DFT results

| Compound | Space group | Case | Functional | Remark | Result | expt. |
|---|---|---|---|---|---|---|
| rhombohedral HfNbC2 | No. 160 | with the lattice vectors of TiNbC2 | r²SCAN | - | density of states N(E) averaged over approximately EF ± 0.2 eV 0.443 states/eV per atom; mean Fermi velocity ⟨vF⟩ 3.370 10⁵ m/s | - |
| tetragonal V5Ga4 | No. 139 | (001) in-plane biaxial strain of +1.5% | r²SCAN | - | perpendicular strain ε⊥ along the (001) normal -1.729 % | - |
| rhombohedral SrCr4Se8 | No. 166 | - | r2SCAN+rVV10 | without LO-TO splitting | highest Γ-point phonon frequency 270 cm⁻¹ | - |
| orthorhombic Y2Cu2Ga3 | No. 63 | - | r²SCAN | - | 4p-projected electron count per Ga site in the occupied bands 2.5; Ga 4p-band center vs. EF (occupied states) -2.31 eV | - |
| monoclinic K2AgLaCl6 | No. 14 | - | r2SCAN+rVV10 | - | 3p-projected electron count per K site in the occupied bands 6.0; centroid of the occupied K 3p PDOS (E_VBM = 0) -12.23 eV; 4d-projected electron count per Ag site in the occupied bands 9.9; centroid of the occupied Ag 4d PDOS (E_VBM = 0) -1.41 eV; 5d-projected electron count per La site in the occupied bands 1.6; 4f-projected electron count per La site in the occupied bands 0.2 | - |
| tetragonal MgPt | No. 123 | - | r²SCAN | metallic, and in good metals electrons carry most of the heat | K/μ 2.07; longitudinal elastic wave velocity (vl) 4.39 km s⁻¹; transverse elastic wave velocity vt 2.38 km s⁻¹; mean sound velocity vm 2.66 km s⁻¹; Debye temperature TD 317 K; minimum phonon thermal conductivity 0.82 W/mK | - |
| orthorhombic ScVO4 | No. 63 | - | HSE | doubtful | reciprocal of the direction-averaged inverse hole effective mass 2.321 m_e | - |
| orthorhombic Sr3Bi4 | No. 63 | - | r²SCAN | - | shear modulus μ 16 GPa; elastic modulus 42 GPa | - |
| tetragonal CsRbRhCl4Br2 | No. 119 | - | PBEsol+DMFT | - | maximum long-time d-shell magnetic moment in the paramagnetic phase 0.701 μ_B; largest instantaneous d-shell magnetic moment 1.396 μ_B | - |
| tetragonal B3P2Sb | No. 115 | - | WC | - | calculated energy band gap 0.25 eV | - |
| monoclinic NaSr2IrO6 | No. 14 | - | r²SCAN | - | elongation of the equilibrium crystal habit 1.03; flatness of the minimum-surface-energy crystal shape 1.074; percentage of total facet area from the dominant form in the equilibrium morphology 19 %; weighted surface energy of the Wulff shape 0.84 J m-2; ΔEf (5 nm particle) -1.863 eV per atom; Wadell sphericity of the Wulff polyhedron 0.93 | - |
| hexagonal Mg3Y3PtSi2(10-10) surface | No. 189 | slab thickness = 6.2 Å | HISS+SOC | - | calculated energy band gap 0.00 eV | - |
| cubic Sc4H7 | No. 215 | - | r²SCAN | - | heat of formation -0.70 eV per atom | - |
| orthorhombic Ta3N5 | No. 63 | - | r2SCAN0 | - | heat of formation -1.32 eV per atom | formation enthalpy = -849.8 kJ/mol, or -1.101 eV/atom (powder, high-temperature oxide melt drop solution calorimetry) |
| BaCd2As2 | I4/mmm | - | HSE06+D3 | - | magnetic moment 0.00 Bohr magnetons per atom | - |
| orthorhombic Mg3PdCu | No. 63 | - | GGA-PBEsol | - | volume per atom 16.7 Å^3/atom | - |
| ZnSiO3 ilmenite | - | - | G₀W₀@r2SCAN (with r2SCAN's spin-orbit coupling added) | - | calculated lowest direct energy gap at the G0W0 level including spin–orbit interaction 7.09 eV; calculated G₀W₀+SOC gap difference Eg(direct) − Eg(fundamental) 0.21 eV | - |
| monoclinic Cd3Ga2Cl8 | No. 12 | - | r2SCAN+rVV10 | - | principal EFG component Vzz at the Ga site -1.21 ×10²¹ V/m²; asymmetry parameter η of the Ga EFG tensor 0.52; size of the Ga NMR quadrupolar coupling CQ 4.99 MHz; position of the highest-frequency peak in the gallium NQR spectrum 2.61 MHz | - |
| Sr2Ag3In4Al | P-4m2 | - | r²SCAN | - | average Bader charge of Sr 1.41 e; average Bader charge of Ag -0.72 e; average Bader charge of In -0.28 e; average Bader charge of Al 0.46 e | - |
| Mn3GeN | I4/mcm | - | r²SCAN | - | 11 component of the elastic stiffness tensor in Voigt notation 184 GPa; 12 component of the elastic stiffness tensor in Voigt notation 55.2 GPa; 13 component of the elastic stiffness tensor in Voigt notation 61.4 GPa; 33 component of the elastic stiffness tensor in Voigt notation 214 GPa; 44 component of the elastic stiffness tensor in Voigt notation 42.6 GPa; 66 component of the elastic stiffness tensor in Voigt notation 78.6 GPa | - |
| tetragonal Cr3Si4 | No. 139 | - | GGA-PBEsol | - | shear modulus μ 163 GPa; elastic modulus 391 GPa | - |
| orthorhombic La7Ni2S2 | No. 44 | - | r²SCAN | - | distance to the convex hull 132 meV per atom; cohesive energy Ec 4.76 eV per atom; density 6.35 g/cm^3 | - |
| hexagonal Cr3Fe3GeAs2 | No. 189 | - | r²SCAN | - | avg. Im ε_inter for λ from 800 to 2500 nm 21 | - |
| SrIn2O4 | Pnma | (101) surface, ending in O (out of InO) over O, In (out of InO) and Sr | r²SCAN | - | O surface-atom displacement along the outward normal, referenced to the slab center -0.19 angstrom | - |